1. orthorhombic Sc3FeC4 [Immm]: DFT-r2SCAN maximum spin moment within an atomic sphere 2.11 μB
2. α-magnesium pyrovanadate, interstitial vanadium: r2SCAN with HSE06 band edges ε(+1/0) − Ev 3.47 eV, donor ionization energy (+1/0) 1.31 eV, acceptor ionization energy (0/-1) 3.94 eV, Ec − ε(0/-1) 0.84 eV
3. monoclinic CdZn5STe3Se2 [Pm], on the lattice of MgZn5STe3Se2: DFT-r2SCAN electron effective mass 0.13 m_0
4. monoclinic C6H8Br2N2Ni [P2/c]: DFT-HSE06 (remark: doubtful) hole effective mass (harmonic mean over directions) 3.825 m_0
5. orthorhombic tungsten diphosphide: SCAN mean density of states in a window of roughly ±0.4 eV centred on EF 0.164 states/eV per atom
6. tetragonal KBS2O8 [P4/ncc], at 600 K: DFT-r2SCAN a-axis lattice thermal conductivity 0.74 W/(m·K), lattice thermal conductivity κl in the b direction 0.74 W/(m·K)
7. Ruddlesden-Popper Ca3Ti2O7: GW (G0W0@r2SCAN) calculated lowest direct bandgap 4.52 eV, quasi-particle pole strength at the valence band top 0.74, renormalisation factor Z at the conduction-band minimum 0.75; vs experiment: band gap = 3.94 eV (single crystal, 300 K, optical absorption)
8. cubic Cd8Te7Se [F-43m]: DFT-r2SCAN implicit (volume expansion) part of the temperature derivative of the energy gap at 300 K -0.03 meV/K, ΔEg from zero-point lattice expansion -7 meV, thermal expansion contribution to the band gap renormalization at 300 K (including zero-point expansion) -10 meV
9. La2Rh3Ir2B4 [Fmmm]: DFT-r2SCAN absolute value of the nuclear quadrupole coupling constant of boron 0.435 MHz, position of the highest-frequency peak in the boron NQR spectrum 0.225 MHz
10. monoclinic Y6AsTe3S2 [C2/m]: r2SCAN+rVV10 plasma frequency 2.96 eV, vF,rms 5.20 ×10⁵ m/s, resistivity–mean free path product (ρλ) 30.6 ×10⁻¹⁶ Ω m², min. plasma freq. 1.87 eV, largest principal plasma frequency 3.44 eV, best-axis ρλ 23.4 ×10⁻¹⁶ Ω m²
11. Cu2NiSe2 [Ibam]: DFT-r2SCAN absolute value of the nuclear quadrupole coupling constant of nickel 1.43 MHz, position of the highest-frequency peak in the nickel NQR spectrum 0.724 MHz, EFG tensor eigenvalue Vzz for Se -7.00 ×10²¹ V/m², ηQ(Se) 0.42
12. Mg4Bi2O [I4/mmm]: MACE-MPA-0 (machine-learned potential) isotropic shear modulus μ (Hill approximation) 27.14 GPa, Hill Young's modulus EH 66.97 GPa, elastic stiffness constant C11 76.79 GPa, elastic stiffness constant C12 21.50 GPa, elastic stiffness constant C13 24.56 GPa, elastic stiffness constant C33 82.61 GPa
13. cubic Ga4Sb3As [P-43m]: r2SCAN + spin-orbit coupling (remark: The undoped crystal's own electrons and holes change the coefficient by 10 μV/K or more up to 10¹⁹ per cm³ at 300 K, up to 10¹⁹ at 600 K and up to 10²⁰ at 900 K, and the second set's often at heavier doping and lower temperature too. Those values, of which some even have their sign reversed, hang on the overlap, and on giving electrons and holes the same relaxation time. r2SCAN can close a real gap. HSE06 gives these bands a gap of 0.27 eV) electrical conductivity per relaxation time σ/τ of the undoped material at 300 K 1.2 ×10¹⁸ per Ω m s, electrical conductivity per relaxation time σ/τ of the undoped material at 600 K 2.4 ×10¹⁸ per Ω m s, electrical conductivity per relaxation time σ/τ of the undoped material at 900 K 4.1 ×10¹⁸ per Ω m s
14. tetragonal ScTi2Zn3 [P4/mmm]: DFT-r2SCAN volume scaling exponent of the magnetic moment 1.70, B 103 GPa
15. hexagonal TmNb2B6 [P6/mmm]: DFT-r2SCAN incompressibility 254 GPa
16. cubic Hf6Ru7Ga16 [Fm-3m]: DFT-r2SCAN avg. Bader vol. (Hf) 15.3 Å3, avg. Bader vol. (Ru) 18.9 Å3, avg. Bader vol. (Ga) 14.8 Å3